First-principles data

Crystal	Space group	System	Theory	Result	measured
Ga6Mn	Cmcm	-	DFT-PBEsol	DOS within ~0.4 eV of E_F 0.331 states/eV per atom	-
MoNb4Si3	C2/c	neutral molybdenum vacancy, 32-atom supercell	hybrid DFT (HSE06)	DOS within ~0.4 eV of E_F 0.468 states/eV per atom	-
Ba3CoNb2O9	P-3m1	-	DFT-PBEsol	DOS within ~0.4 eV of E_F 0.226 states/eV per atom; spin polarisation in the vicinity of the Fermi level -96.55 %; maximum local spin moment 2.583 μB	ordered moment 0.97 μB (for Co, 0.24 K, neutron powder diffraction)
ordered TaPtSi0.75Ge0.25	Cm	-	SOGGA	DOS within ~0.4 eV of E_F 0.315 states/eV per atom; ΔE_mix vs. P21/m TaPtGe and P21/m TaPtSi 5.120 meV atom⁻¹	-